compound; space group; system; theory; remark; result
RbLiAmO3; Cmcm; -; r2SCAN; -; theoretical whole band gap of the insulating spin 4.58 eV
Co2IrPd; P4/mmm; -; r2SCAN; -; "unscreened plasma energy of free electrons 6.38 eV; least unscreened plasma energy over polarisations 5.40 eV; lowest plasmon 23.52 eV; plasmonic quality −ε1/ε2 at 633 nm 0.51; sunlight absorbed by an opaque piece 29 %; daylight through a 10 nm film 16 %"
pavonite (Bi₃AgS₅); -; -; r2SCAN + spin-orbit coupling; The undoped crystal's own electrons and holes change the coefficient by 10 μV/K or more up to 10¹⁹ per cm³ at 600 K and up to 10²⁰ at 900 K, and the second set's often at heavier doping and lower temperature too. Those values, of which some even have their sign reversed, hang on the gap, and on giving electrons and holes the same relaxation time. r2SCAN usually makes a gap too narrow; "undoped Seebeck coefficient (third, 300 K) 133 μV/K; undoped Seebeck coefficient (third, 600 K) 100 μV/K; undoped Seebeck coefficient (third, 900 K) 95 μV/K"
Pnma GeS(100) on R3m MoS2(0001); -; -; r2SCAN+rVV10; -; "work of separation 0.42 J/m²; shortest distance across 3.27 Å; interface dipole -0.14 eV"
W₄MgO₁₂; P1; -; r2SCAN+U; One compound that might be among its lowest competing phases, W8O21 (from the Materials Project, space group Pbam, with 116 atoms in its primitive cell), went uncalculated, so the energy above the hull may be too low; energy above hull 79 meV/atom
Zr3NiO; Cmcm; -; MACE-MPA-0 (machine-learned potential); without LO-TO splitting; top optical phonon 336 cm⁻¹
C₁₃H₁₈N₂O₄; Cc; -; r2SCAN+rVV10; -; mean electron mass 13.00 electron masses
Ag₈Nb; I4/mmm; -; PBEsol; -; "density of states within about 0.2 eV of the Fermi level 0.702 states/eV per atom; shear modulus (Hill average) 30.25 GPa; Young's modulus (Hill average) 84.03 GPa; elastic constant C11 162.8 GPa; elastic constant C12 86.92 GPa; elastic constant C13 124.6 GPa"
VTiNd₂O₆; C2/c; -; HSE06; 4f levels left out; theoretical least direct gap 1.57 eV
interface between Ti(0001) and corundum-type In₂O₃(011̄2); -; -; r2SCAN+rVV10; the interface didn't stay intact; spacing 0.81 Å
Ca2Au2Sn; P4/mbm; -; r2SCAN; -; states at the Fermi level 0.35 per eV per atom
Pt₆Sr₂GeP; Pmmn; -; r2SCAN; -; "field gradient Vzz (Sr) 0.92 ×10²¹ V/m²; field gradient's asymmetry (Sr) 0.29; quadrupole coupling size (Sr) 6.76 MHz; highest NQR line (Sr) 1.12 MHz; field gradient Vzz (Ge) -5.31 ×10²¹ V/m²; field gradient's asymmetry (Ge) 0.06"
SmCu3Fe4O12; Im-3; -; r2SCAN+U; -; energy of formation -1.6 eV per atom
HfNbTa2Ge2; Cmcm; at 2.5 GPa; r2SCAN; -; lowest optical phonon at the zone centre (negative if imaginary) -43.73 cm⁻¹
PdC₆N₄H₈Cl₂; P1̄; -; r2SCAN+rVV10; -; "elastic constant (C11) 15.3 GPa; elastic constant (C12) 8.0 GPa; elastic constant (C13) 9.0 GPa; elastic constant (C22) 26.3 GPa; elastic constant (C23) 13.6 GPa; elastic constant (C33) 26.3 GPa"
Cu₄CsCl₇; Pmn2₁; -; r2SCAN+U+rVV10; -; states at the Fermi level 0.14 per eV per atom